Computed values

When Ho2S3 (space group Pnma) is calculated with r2SCAN meta-GGA, the vibrational free energy (50 K) is 35 meV/atom, the vibrational free energy (100 K) is 31 meV/atom, the vibrational free energy (200 K) is 14 meV/atom, the vibrational free energy (298 K) is -14 meV/atom, the vibrational free energy (600 K) is -141 meV/atom and the vibrational free energy (1000 K) is -368 meV/atom.
We ran MACE-MPA-0+D3(BJ) (machine-learned potential) on Na2LiSb (space group F-43m) and found that its lowest optical phonon at the zone centre (negative if imaginary) is 122.6 cm⁻¹.
When KBrF (space group I4/mmm, No. 139) is calculated with r2SCAN+rVV10 shifted to the HSE06 gap, the computed onset above band gap is 1.47 eV, the onset of direct absorption at 10 per μm is 4.73 eV and the direct absorption at 589 nm is 0.00 per μm.
We ran r2SCAN meta-GGA on palladium platinum germanide (Pd<sub>2</sub>PtGe<sub>4</sub>) (space group C2/m, No. 12) and found that its elastic constant (C44) is 52.3 GPa, its elastic constant (C55) is 67.8 GPa, its elastic constant (C66) is 62.1 GPa, its elastic constant (C15) is -28.3 GPa, its elastic constant (C25) is 5.3 GPa and its elastic constant (C35) is -3.3 GPa.
We ran PET-OMat-S (machine-learned potential) on BeAg₂TiS₄ (space group I-42m) and found that its volume is 20 Å³/atom.
We ran r2SCAN+U on spinel MgCo<sub>2</sub>O<sub>4</sub> and found that its bulk modulus is 215 GPa.
When zirconium cobalt arsenide (ZrCoAs) (space group F-43m, No. 216) is calculated with r2SCAN meta-GGA, the volume is 16 Å³/atom.
When rock-salt MgO(100)/cubic ScNiBi(110) is calculated with r2SCAN+rVV10, the work of separation is 0.767 J/m², the shortest distance across is 2.24 Å and the interface dipole is -1.71 eV.
We ran r2SCAN+SOC on the La-Y-Au-Ga compound La<sub>5</sub>YAu<sub>4</sub>Ga<sub>2</sub> (space group I4mm, No. 107) and found that its formation energy is -0.8 eV/atom.
When a La substitutional on Ba in BaCa(CO<sub>3</sub>)<sub>2</sub> (space group P2<sub>1</sub>/m, No. 11) is calculated with r2SCAN with HSE06 band edges, the zero phonon line (hole capture at charge -1) is 4.39 eV, the relaxation energy (hole capture at charge -1) is 2.71 eV, the mean phonon energy (hole capture at charge -1) is 72 meV, the classical barrier to nonradiative capture (hole capture at charge -1) is 0.26 eV, the emission peak if radiative (hole capture at charge -1) is 1.68 eV and the emission width at 300 K (hole capture at charge -1) is 1.11 eV.
When the K-Zn-Pb compound K<sub>2</sub>ZnPb (space group Cmcm, No. 63) is calculated with r2SCAN shifted to the HSE06 gap, the refractive index at long wavelengths is 3.41, the electronic permittivity is 11.6, the refractive index at 589 nm is 4.38, the birefringence at long wavelengths is 0.819, the birefringence at 589 nm is 2.067 and the onset of direct absorption at 1 per μm is 0.82 eV.
When Ir2F6 (R-3c) is measured, the formation enthalpy is -1013 kJ/mol (0 K). We ran r2SCAN+rVV10 on iridium fluoride (IrF<sub>3</sub>) (space group C2/m, No. 12) and found that its formation energy is -1.4 eV/atom.
We ran r2SCAN meta-GGA on cubic perovskite RbPbF<sub>3</sub> and found that its electron density of states mass is 2.6 m_e, its effective density of conduction states at 300 K is 1e+20 per cm³, its distance to the next conduction band is 0.00 eV, its hole mass is 0.38 m_e, its hole density of states mass is 0.37 m_e and its effective density of valence states at 300 K is 5.5e+18 per cm³.
When NiCuSb4 (space group P21/c) is calculated with r2SCAN meta-GGA, the nearest neighbours (Ni–Sb) is 2.56 Å and the nearest neighbours (Cu–Sb) is 2.65 Å.
We ran HSE06 + SOC on Cd<sub>5</sub>TeS<sub>4</sub> (space group R3m, No. 160) and found that its undoped Seebeck coefficient with scattering by density of states (300 K) is -489 μV/K, its undoped Seebeck coefficient with scattering by density of states (600 K) is -266 μV/K and its undoped Seebeck coefficient with scattering by density of states (900 K) is -196 μV/K.
We ran r2SCAN meta-GGA on CaLaPd5Sb2 (space group P4/mmm) and found that its resistivity times mean free path along worst axis is 27.9 ×10⁻¹⁶ Ω m².
We ran r2SCAN + SOC on n-type conduction in AgSO<sub>3</sub>F (space group P2<sub>1</sub>, No. 4) and found that its Seebeck coefficient at 300 K (doping 1e+18 per cm³) is -414 μV/K, its Seebeck coefficient at 300 K (doping 1e+19 per cm³) is -222 μV/K and its Seebeck coefficient at 300 K (doping 1e+20 per cm³) is -73 μV/K.
When n-type conduction in RbSbBrF<sub>3</sub> (space group P-1, No. 2) is calculated with r2SCAN + SOC, the highest power factor over relaxation time (with a coefficient of at least 100 microvolt per K, 300 K) is 4.5 ×10¹⁰ W/(m K² s).
When LiMg<sub>2</sub>SbP (space group Cm, No. 8) is calculated with r2SCAN, from the optical spectrum, the plasma energy of the free electrons is 3.75 eV.
We ran r2SCAN+U+rVV10 on MnH₁₀C₈O₁₂ (space group P-1) and found that its shear modulus is 16.6 GPa, its Young's modulus is 42.5 GPa, its Poisson ratio is 0.28, its density is 2.06 g/cm³, its hydrostatic bulk modulus is 22.5 GPa and its universal anisotropy index is 5.4.
We ran r2SCAN+rVV10 on BaAu<sub>2</sub>GeS<sub>4</sub> (space group I222, No. 23) (at 600 kelvin) and found that its cubic forces at classical thermal displacements percent of harmonic is 29, its four phonon percent of heat carrying phonons scattering is 20 and its tunnelling percent of conductivity is 16.
We ran r2SCAN meta-GGA on the Sr-In-Sn compound Sr<sub>8</sub>In<sub>2</sub>Sn (space group Immm, No. 71) and found that its volume is 39 Å³/atom.
When LuAl2Si2 (space group P-3m1) (+1.6% biaxial strain in the (0001) plane, other dimensions held) is calculated with DFT (PBEsol), the lowest optical phonon at the zone centre (negative if imaginary) is 147.2 cm⁻¹.
When Cu8Zn (space group I4/mmm) is calculated with r2SCAN meta-GGA, the mean Bader charge (Cu) is -0.03 e and the mean Bader charge (Zn) is 0.24 e.